compound & symmetry & case & experimental value & functional & remark & ΔEf [eV per atom] \\
\hline
rhombohedral IrRh₂In₄ & R3̄m, rhombohedral & - & - & hybrid DFT (HSE06) & doubtful: it includes the strain energy of another functional's geometry & -0.5 \\
tetragonal TaRh₂Au & P4/mmm, tetragonal & - & - & DFT (r2SCAN) & - & -0.4 \\
rhombohedral Y₂CoPd₃ & R3̄m, rhombohedral & - & - & MACE-MPA-0 (machine-learned potential) & - & -0.6 \\
tetragonal HfNi₂Si₂ & P4/nmm, tetragonal & - & - & DFT (r2SCAN) & - & -0.8 \\
monoclinic Y₂Br₂F & C2/m, monoclinic & - & - & r2SCAN+rVV10 & - & -2.4 \\
trigonal SnTiPtSe₆ & P312, trigonal & - & - & r2SCAN+D3(BJ) & - & -0.7 \\
orthorhombic Mg₃Ag₂Zn & Cmmm, orthorhombic & - & - & DFT (r2SCAN) & - & -0.2 \\
C11H17NO3S & P-1 & - & - & r2SCAN+rVV10 & - & -0.3 \\
3C-gallium phosphide & - & - & formation enthalpy = -102 kJ/mol (cubic) & HSE06+D3 & - & -0.5 \\
hexagonal CaNi₃Al₂ & P6/mmm, hexagonal & - & - & r2SCAN+rVV10 & - & -0.5 \\
cubic K₄LiNp₃O₁₂ & Im3̄m, cubic & - & - & DFT (r2SCAN) & - & -2.7 \\
orthorhombic Sr₂PbO₄ (strontium orthoplumbate) & Pbam, orthorhombic & - & formation enthalpy = -1565 kJ/mol (powder, 298.15 K, isoperibol solution calorimetry in 6M HCl) & r2SCAN+rVV10 & - & -2.3 \\
orthorhombic Rh₅PdIn₆ & Cmmm, orthorhombic & - & - & DFT (r2SCAN) & - & -0.5 \\
cubic Laves phase EuRh₂ & - & - & - & DFT (r2SCAN) & - & -0.5 \\
CoZrNi2Si4 & Pmm2 & - & - & PET-OMat-S (machine-learned potential) & doubtful: it relaxed to a cell whose proportions differ from the given one's by over 8% & -0.4 \\
rhombohedral GaB₄P₅ & R3m, rhombohedral & - & - & PET-OMat-S (machine-learned potential) & - & -0.3 \\
Y₅Si₁.₅In₁.₅ & P6₃/mcm, hexagonal & randomly mixed alloy & - & DFT (r2SCAN) & - & -0.6 \\
monoclinic Be₂Ge₂PAs₃ & C2, monoclinic & - & - & SCAN+rVV10 & - & -0.3 \\
tetragonal K₅AgO₂Se & P4/mmm, tetragonal & - & - & r2SCAN+rVV10 & - & -1.2 \\
tetragonal BaAu₃Sn & P4/nmm, tetragonal & - & - & DFT (r2SCAN) & - & -0.6 \\
cubic Cu₃Ti & Fm3̄m, cubic & - & - & MS2 & doubtful: it includes the strain energy of another functional's geometry & -0.1 \\
Na3Sr2SbO6 & Fddd & - & - & PBE0 & - & -2.1 \\
orthorhombic ZrV₂N₄ & Cmcm, orthorhombic & - & - & PET-OMat-S (machine-learned potential) & - & -1.1 \\
Rb2Bi2S3F2 & C2/m & - & - & r2SCAN+rVV10 & - & -1.6 \\